Simulation summary

[r2SCAN+U shifted to the HSE06 gap] Sr7CaMn5Ti3O24 in Cm, monoclinic: long-wavelength index of refraction = 2.45, high-frequency dielectric constant ε_∞ = 5.99, refractive index at 589 nm = 2.74, optical birefringence (λ → ∞) = 0.037, birefringence value (Δn) at λ = 589 nm = 0.130, E_onset (direct absorption, α = 1/μm) = 2.26 eV
[HSE06] KSnAs in P63mc, hexagonal: theoretical E_g^dir = 0.86 eV, theoretical band gap including spin-orbit coupling = 0.79 eV [experiment: band gap = 0.65 eV (powder, diffuse reflectance)]